Simulation summary

tetragonal Nb2IrSi2 in No. 127 | r²SCAN | D(EF) 0.89 per eV per atom
monoclinic Ba3Au2Sb2 in No. 12 | r2SCAN+rVV10 | reflectance at a wavelength of 450 nm 37 % | reflectance at a wavelength of 550 nm 34 % | reflectance at a wavelength of 633 nm 31 % | reflectance at a wavelength of 650 nm 31 %
Cu2ZnSnS4 in I-4 | PBEsol+D3(BJ) | calculated band gap 0.20 eV
GdCoSi2 in Cmcm, (010) surface, ending in Si over Gd | r²SCAN | isotropic surface stress f (tensile positive) -2.3 N/m
Bi4As3Se in Pm | r2SCAN+rVV10 | absorption cross section per unit volume of a small sphere in water from 400 to 700 nm 6.4 μm²/μm³ | absorption cross section per unit volume of a small sphere in water from 700 to 1350 nm 2.2 μm²/μm³
orthorhombic MgFeGaO4 in No. 74 | r2SCAN+U | largest local spin moment inside an integration sphere 4.03 Bohr magnetons | energy by which the best altermagnetic configuration is favored over the best non-altermagnetic one -18 meV per magnetic atom
monoclinic Rb2KTlF6 in No. 14 | r²SCAN | calculated min. direct gap 4.66 eV | calculated band gap with SOC 4.49 eV
orthorhombic CsNaTiO3 in No. 63, vacant O site, 8e Wyckoff site, (x, y, z) = (0.29, 0, 0) | r2SCAN with HSE06 band edges (remark: further charges may be stable) | E(2+/+) - E_VBM 3.05 eV | E_CBM - E(2+/+) 2.12 eV | E(+/0) - E_VBM 3.70 eV | E_CBM - E(+/0) 1.46 eV
Ca2Sn2Bi3 in C2/m | r2SCAN+rVV10 | 6p-projected electron count per Bi site in the occupied bands 3.7 | EF-referenced center of mass of the occupied Bi 6p partial DOS -2.30 eV
tetragonal Zr3NbRu2 in No. 123 | r²SCAN | absorption cross section per unit volume of a small sphere in water from 400 to 700 nm 12 μm²/μm³ | absorption cross section per unit volume of a small sphere in water from 700 to 1350 nm 4.2 μm²/μm³
triclinic MgMoO4 in No. 2 | r²SCAN | average volume per atom 16.3 Å³/atom; vs expt.: MgMoO4 (C2/m): volume 13.23 Å³/atom (293 K, diffraction)
orthorhombic KNa2FeO3 in No. 62 | r2SCAN+U | K-site Vzz -3.42 ×10²¹ V/m² | asymmetry parameter of the electric field gradient at K 0.11 | magnitude of the K quadrupole coupling constant 4.98 MHz | highest K NQR frequency 2.50 MHz | Na-site Vzz 1.22 ×10²¹ V/m² | asymmetry parameter of the electric field gradient at Na 0.50
BaWO4(001) with a CuAu3(100) overlayer | r2SCAN+rVV10 (remark: this method failed a lab check: work of separation) | interface separation energy 0.82 J/m²
cubic La3Bi5O12 in No. 217 | r²SCAN | La-site Vzz -14.0 ×10²¹ V/m² | asymmetry parameter of the electric field gradient at La 0.00 | magnitude of the La quadrupole coupling constant 69.5 MHz | highest La NQR frequency 14.9 MHz
monoclinic Y3Ru2Zn4 in No. 12 | r²SCAN | ⟨V_Bader⟩(Y) 15.9 Å3 | ⟨V_Bader⟩(Ru) 24.5 Å3 | ⟨V_Bader⟩(Zn) 19.3 Å3
AgMg2GaSe4 in I-42m | r2SCAN+rVV10 | vibrational free energy F_vib at T = 50 K 30 meV per atom | vibrational free energy F_vib at T = 100 K 25 meV per atom | vibrational free energy F_vib at T = 200 K 3 meV per atom | vibrational free energy F_vib at T = 298 K -30 meV per atom | vibrational free energy F_vib at T = 600 K -173 meV per atom | vibrational free energy F_vib at T = 1000 K -422 meV per atom
orthorhombic Mg14ZnFeO16 in No. 47 | r2SCAN+U | distance to the convex hull 10 meV per atom | calculated density 3.96 g cm⁻³
orthorhombic Ca2SnO4 in No. 74 | r²SCAN | low-frequency dielectric constant 9.4
Zr5Ga in P4/mmm | r²SCAN | D(EF) 1.13 per eV per atom
orthorhombic Zr2MoO4(PO4)2 in No. 60 | r²SCAN | modulus of elasticity in shear 35.9 GPa | Young's modulus (Y) 91.3 GPa | negative ratio of transverse to axial strain 0.27 | calculated density 3.29 g cm⁻³ | bulk modulus B 62.6 GPa | universal anisotropy index (5G_V/GR + KV/KR − 6) 0.45
orthorhombic Pd2AuBi2 in No. 71 | r²SCAN | ⟨V_Bader⟩(Pd) 18.3 Å3 | ⟨V_Bader⟩(Au) 21.6 Å3 | ⟨V_Bader⟩(Bi) 23.7 Å3
ScHf4N4 in I4/m | r²SCAN | calculated density 11.66 g cm⁻³ | energy above the convex hull of competing phases 77 meV per atom | cohesive energy 7.16 eV per atom | DOS at EF 0.32 per eV per atom
HfZnGaAl in Pmmm | r²SCAN | bare Drude plasma energy 6.01 eV | smallest principal value of unscreened ħω_p 5.91 eV | lowest-energy plasmon 16.07 eV | total solar absorptance of an opaque surface 44 % | visible light transmission (VLT) through a 10 nm film 18 % | width of the hyperbolic frequency range 0.00 eV
rhombohedral Ti5Al2CN2 in No. 166, Bi-on-Ti substitution (next to 6 N), on 1 of 20 sublattice sites | r²SCAN | density of electronic states g(E) within roughly 0.4 eV on either side of the Fermi level 0.442 states/eV per atom
tetragonal Mg2In9Bi in No. 123 | r²SCAN | formation energy per atom -0.02 eV per atom
P63/mmc Nb4AlC3(0001) on C2/c Bi2Se3O10(110) | r2SCAN+rVV10 | minimum atom–atom distance between film and substrate 2.01 Å | interfacial dipole shift -0.765 eV
hexagonal Sc6MgSb2 in No. 189 | r²SCAN | ε′(633 nm) 0.53 | optical dielectric constant (imaginary part, 633 nm) 12
10H-SiC in No. 156, As-on-Si substitution, Wyckoff position 1c at (2/3, 1/3, 0.7) | r2SCAN with HSE06 band edges | E(+/0) - E_VBM 2.84 eV | E_CBM - E(+/0) 0.06 eV; vs expt.: SiC (4H, P63mc): defect level below the conduction band 66.8 meV (for As, donor, hexagonal site), defect level below the conduction band 127 meV (for As, donor, cubic site)
monoclinic ZrO2 in P21/c, Mg on Zr's site next to Mg on Zr's site | r²SCAN | E(2-/4-) - E_VBM 1.15 eV
monoclinic Na17Al5O16 in No. 8 | r²SCAN | C11 116 GPa | C12 34.7 GPa | C13 38.2 GPa | C22 132 GPa | C23 43.6 GPa | C33 118 GPa
monoclinic Rb2Mn(SO4)F3 in No. 14 | r2SCAN+U | 4p-projected electron count per Rb site in the occupied bands 6.0 | occupied Rb 4p band center relative to the valence band maximum -8.78 eV | 3d-projected electron count per Mn site in the occupied bands 4.8 | occupied Mn 3d band center relative to the valence band maximum -3.66 eV | 3p-projected electron count per S site in the occupied bands 1.2 | occupied S 3p band center relative to the valence band maximum -6.47 eV
SmSF(001) with a K(100) overlayer | r2SCAN+rVV10 (remark: this method failed a lab check: work of separation) | interface separation energy 0.497 J/m²